## C<sub>7</sub>H<sub>6</sub>N<sub>4</sub>Zn (C2/c)
r2SCAN+rVV10 results
isochoric heat capacity (50 K): 34 J/(mol K)
isochoric heat capacity (100 K): 72 J/(mol K)
isochoric heat capacity (200 K): 122 J/(mol K)
isochoric heat capacity (298 K): 171 J/(mol K)
isochoric heat capacity (600 K): 286 J/(mol K)
isochoric heat capacity (1000 K): 358 J/(mol K)

## zinc metagermanate ilmenite (ZnGeO3)
r2SCAN results
isochoric heat capacity (50 K): 11.0 J/(mol K)
isochoric heat capacity (100 K): 33.5 J/(mol K)
isochoric heat capacity (200 K): 70.0 J/(mol K)
isochoric heat capacity (298 K): 91.5 J/(mol K)
isochoric heat capacity (600 K): 114.5 J/(mol K)
isochoric heat capacity (1000 K): 121.0 J/(mol K)

## Cu1 Pd1 S2 (Pmna)
PBEsol+DMFT results
electronic heat capacity coefficient γ: 2.588 mJ/(mol K²)

## Co6 Pt1 Y12 (Im-3)
r2SCAN results
energy above hull: 81 meV/atom
cohesive energy: 4.55 eV/atom
states at Fermi level: 0.83 per eV per atom
unenhanced Sommerfeld coefficient: 37.2 mJ/(mol K²)
density: 6.07 g/cm³
formation energy with spin-orbit coupling: -0.151 eV/atom

## Mo1 Ti1 Zn4 (F-43m)
r2SCAN results
energy above hull: 30 meV/atom
cohesive energy: 2.85 eV/atom
states at Fermi level: 0.42 per eV per atom
unenhanced Sommerfeld coefficient: 5.94 mJ/(mol K²)
density: 7.99 g/cm³

## ScHf2Pt3 (Pmmn)
r2SCAN results
energy above hull: 110 meV/atom
cohesive energy: 6.78 eV/atom
states at Fermi level: 0.52 per eV per atom
unenhanced Sommerfeld coefficient: 7.32 mJ/(mol K²)
density: 14.72 g/cm³
formation energy with spin-orbit coupling: -1.129 eV/atom

## Ba3 In4 Zn1 (Pmmn)
r2SCAN results
energy above hull: 37 meV/atom
cohesive energy: 2.68 eV/atom
states at Fermi level: 0.45 per eV per atom
unenhanced Sommerfeld coefficient: 8.56 mJ/(mol K²)
density: 5.58 g/cm³

## Mo2WVSe5Te3 (Pm), at 3 GPa
PBEsol+DMFT results
electronic heat capacity coefficient γ: 10.87 mJ/(mol K²)

## Ba1 Ni2 O6 Sr1 (Fm-3m)
PBEsol+DMFT results
electronic heat capacity coefficient γ: 5.35 mJ/(mol K²)

## Mg1 Sm1 Tl1 (P-62m)
r2SCAN results
remark: 4f levels left out
states at Fermi level: 0.10 per eV per atom
unenhanced Sommerfeld coefficient: 0.72 mJ/(mol K²)
density: 7.98 g/cm³
states at Fermi level with spin-orbit coupling: 0.07 per eV per atom

## Mn2 Ru1 Si1 (Pmm2)
r2SCAN results
energy above hull: 77 meV/atom
cohesive energy: 4.71 eV/atom
states at Fermi level: 0.53 per eV per atom
unenhanced Sommerfeld coefficient: 5.00 mJ/(mol K²)
density: 7.76 g/cm³

## ordered W<sub>0.5</sub>Mo<sub>0.5</sub>Pt (Pmmm)
PBEsol+DMFT results
electronic heat capacity coefficient γ: 4.450 mJ/(mol K²)

## Nb10Sn3Ge3 (Fmm2)
r2SCAN results
energy above hull: 11 meV/atom
cohesive energy: 5.73 eV/atom
states at Fermi level: 0.49 per eV per atom
unenhanced Sommerfeld coefficient: 18.6 mJ/(mol K²)
density: 8.70 g/cm³
formation energy with spin-orbit coupling: -0.375 eV/atom

## tetragonal lanthanum vanadate (LaVO4)
r2SCAN results
lowest optical phonon at the zone centre (negative if imaginary): 84.49 cm⁻¹
mean linear thermal expansion coefficient at 300 K: 2.710 10⁻⁶/K
mean Grüneisen parameter at 300 K: 0.440
heat capacity at constant pressure at 300 K: 113.10 J/(mol K)
entropy at 298.15 K: 125.70 J/(mol K)
experimental value: LaVO4 (P21/c): linear thermal expansion coefficient 9.74 10⁻⁶/K (303 to 1173 K, high-temperature powder XRD)

## Al1 Sr3 Zn3 (Cmcm)
r2SCAN, harmonic, at constant volume results
harmonic heat capacity at 298 K by r2SCAN: 170.1 J/(mol K)

## Hf1 P1 S1 Ta1 (Imm2)
r2SCAN, harmonic, at constant volume results
harmonic heat capacity at 298 K by r2SCAN: 87.6 J/(mol K)